First-principles data

compound & symmetry & case & method & remark & result & expt. \\
\hline
tetragonal Fe$_2$CoGe & P4/mmm, tetragonal & ε$_{biax}$ = -0.5% in the (100) plane & DFT (PBEsol) & - & net magnetization 1.27 Bohr magnetons per atom & unstrained Fe2CoGe (F-43m): saturation moment per atom 1.25 μB (polycrystal, 5 K, SQUID magnetometry at 5 T) \\
ilmenite-type MgSnO$_3$ & R$\bar{3}$, rhombohedral & H at an interstitial site, Δμ at the growth limit of lowest defect ΔH$_f$ & r²SCAN with HSE06 band edges & further charges may be stable & defect formation enthalpy with the Fermi energy at midgap 0.26 eV & - \\
monoclinic Bi$_2$Se$_3$ & P2$_1$/m, monoclinic & - & r²SCAN shifted to the HSE06 gap + spin-orbit coupling & - & n(0) 4.21; optical permittivity ε$_{opt}$ 17.7; optical constant n at 589 nm 4.78; birefringence in the long-wavelength limit 0.412; optical birefringence at 589 nm 0.282; direct absorption onset at α = 1 μm⁻¹ 0.88 eV & Bi2Se3 (R-3m): electronic permittivity 29 (in the basal plane) \\
orthorhombic Fe$_2$Rh$_5$Sn & Pbam, orthorhombic & - & r2SCAN meta-GGA & - & cell volume per atom 14.3 A^3/atom & - \\
orthorhombic CaLaCu$_{10}$ & Pmmm, orthorhombic & - & r2SCAN meta-GGA & - & 5d-projected electron count per La site in the occupied bands 2.5; La 5d-band center vs. E$_F$ (occupied states) -2.86 eV; 4f-projected electron count per La site in the occupied bands 0.2; La 4f-band center vs. E$_F$ (occupied states) -2.53 eV; 3d-projected electron count per Cu site in the occupied bands 9.8; Cu 3d-band center vs. E$_F$ (occupied states) -3.19 eV & - \\
monoclinic Cu$_3$SnP$_7$ & P2$_1$/m, monoclinic & - & r2SCAN meta-GGA & - & electric field gradient V$_{zz}$ at Sn -13.6 ×10²¹ V/m²; asymmetry parameter of the electric field gradient at Sn 0.45 & - \\
cubic HfFe$_5$ & F$\bar{4}$3m, cubic & - & r2SCAN meta-GGA & - & K$_0$ 166 GPa & - \\
Ag2GeSeS2 & Cmc21 & electrons & HSE06 + spin-orbit coupling & - & Seebeck coefficient α for a doping density of 1e+18/cm³ at 900 K -425 uV/K; Seebeck coefficient α for a doping density of 1e+19/cm³ at 900 K -235 uV/K; Seebeck coefficient α for a doping density of 1e+20/cm³ at 900 K -89 uV/K & - \\
Fr4CoO3 & P-1 & - & r²SCAN+U+rVV10 & - & largest on-site spin moment (sphere-integrated) 2.34 μ_B & - \\
Ba2CrO3F & P4/nmm & - & r²SCAN+U & - & elastic shear modulus 45.4 GPa; modulus of elasticity 117 GPa; Poisson's ratio 0.29; density 6.01 g/cc; bulk modulus (K) 91.8 GPa; elastic anisotropy index Aᵁ 0.90 & - \\
Y2Fe2C3 & C2/m & - & r2SCAN meta-GGA & - & stiffness matrix element C$_{46}$ 13.6 GPa & - \\
Zr3Co & Pnma & - & r2SCAN meta-GGA & - & intensity reflection coefficient at 450 nm 55 %; intensity reflection coefficient at 550 nm 58 %; intensity reflection coefficient at 633 nm 57 %; intensity reflection coefficient at 650 nm 58 % & - \\
Ca3Co(CN)3 & P63/m & - & r2SCAN meta-GGA & - & average self-force constant of Ca 95 N/m; average self-force constant of Co 475 N/m; average self-force constant of C 569 N/m; average self-force constant of N 434 N/m & - \\
tetragonal PbAcO$_2$Br & I4mm, tetragonal & - & HSE06 hybrid DFT & - & calculated electronic band gap 3.50 eV & - \\
chlorargyrite (AgCl) & - & - & LAK & - & second-order elastic constant C$_{33}$ 63.7 GPa; second-order elastic constant C$_{44}$ 7.1 GPa; second-order elastic constant C$_{66}$ 7.1 GPa & C44 6.25 GPa (single crystal, 293 K, ultrasonic) \\
rhombohedral AgBiS$_2$ & R$\bar{3}$m, rhombohedral & - & r2SCAN meta-GGA & - & E(VB) − E(VB−1) 0.59 eV & - \\